DFT results

Task: estimate the r²SCAN result for Fe8N7 (R-3m).
Answer: volume 10.8 Å³/atom

Q: What does r²SCAN+rVV10 give for LiCu2(BF4)F4 (P21/c)?
A: The lead of parallel spins over the best other order is -5 meV per magnetic atom.

Q: What does r²SCAN+rVV10 give for GeHgSe4Zn (I-4)?
A: The density is 6.21 g/cm³, the energy above competing phases is 2 meV/atom and the cohesive energy is 2.91 eV/atom.

Q: What does r²SCAN give for Ge4IrNi3Th2 (P4mm)?
A: The density is 10.87 g/cm³, the energy above competing phases is 17 meV/atom, the cohesive energy is 5.61 eV/atom and the states at Fermi level is 0.47 per eV per atom.

Q: What does PBEsol with the coupling to phonons give for Cu2SeTe (P4mm)?
A: The Sommerfeld coefficient γ is 8.33 mJ/(mol K²).

Q: What does SCAN give for CsCl-type RuSi (remark: doubtful)?
A: The density of states within about 0.2 eV of the Fermi level is 0.095 states/eV per atom.

Task: estimate the GGA-PBEsol result for cubic AsGa (at 1.5 GPa).
Answer: volume 22.2 Å³/atom
Measurements on AsGa (F-43m) at ambient pressure find a volume of 22.59 Å³/atom (diffraction).

Q: What does MACE-MPA-0 (machine-learned potential) give for AgAuSn2 (P-3m1)?
A: The shear modulus (Hill average) is 13.07 GPa, the Young's modulus (Hill average) is 36.41 GPa, the elastic constant C11 is 70.69 GPa, the elastic constant C12 is 57.05 GPa, the elastic constant C13 is 38.64 GPa and the elastic constant C33 is 99.22 GPa.

Task: estimate the r²SCAN result for BaCa3Pt (Pm-3m).
Answer: density 3.95 g/cm³ and cohesive energy 3.27 eV/atom

Task: estimate the GGA-PBEsol result for the (110) surface of Mn2CuAl (Pmmm) (4.3 Å film).
Answer: density of states within about 0.2 eV of the Fermi level 0.906 states/eV per atom, spin polarisation near the Fermi level -52.00 % and largest spin moment on one atom 3.210 μB

Q: What does r²SCAN give for Na3Sn (Fm-3m)?
A: The density is 2.82 g/cm³, the energy above competing phases is 45 meV/atom, the cohesive energy is 1.81 eV/atom and the states at Fermi level is 0.66 per eV per atom.

Task: estimate the r²SCAN result for HfTiNBr2 (P3m1).
Answer: formation energy -1.52 eV/atom

Q: What does GGA-PBE give for GaNi8 (I4/mmm)?
A: The density is 8.93 g/cm³, the energy above competing phases is 15 meV/atom, the cohesive energy is 4.63 eV/atom and the states at Fermi level is 1.29 per eV per atom.

Task: estimate the GGA-PBE result for BiCl6LiRb2 (P4/mmm).
Answer: hole mass (harmonic mean over directions) 0.217 m_e

Task: estimate the r²SCAN+rVV10 result for F4MgSn (C2/c).
Answer: magnetic moment 0.00 μB/atom

Task: estimate the GGA-PBE result for Cs5GdS4 (P-4m2).
Answer: volume 46.1 Å³/atom

Task: estimate the PBEsol on HSE06 bands+SOC result for rock-salt SeSr (+4.5% shear strain between [001] and [110]).
Answer: electron mobility at 300 K (mean over directions) 53.36 cm²/(V s)

Task: estimate the HSE result for BeCO3 (Ama2).
Answer: calculated band gap 7.90 eV

Q: What does r²SCAN give for LiNi2P2 (I4/mmm) (element: Ni)?
A: The mean screening shift of Ni 2p3/2 is -0.19 eV.

Task: estimate the GGA-PBE result for RbPF6 (R-3m).
Answer: calculated band gap 6.98 eV

Q: What does GGA-PBE give for YSc2InN4 (I-4m2) (+1% biaxial strain in the (001) plane) (remark: doubtful)?
A: The static dielectric constant is 127.1.

Task: estimate the r²SCAN+rVV10 result for RaSeS (P21/m).
Answer: density 5.83 g/cm³ and cohesive energy 4.03 eV/atom

Q: What does r²SCAN+rVV10 give for AgI3Pb (P-31m)?
A: The shear modulus is 5 GPa and the Young's modulus is 15 GPa.

Q: What does r²SCAN give for CoO6RuSr2 (C2/m)?
A: The density is 6.00 g/cm³, the energy above competing phases is 12 meV/atom and the cohesive energy is 5.24 eV/atom.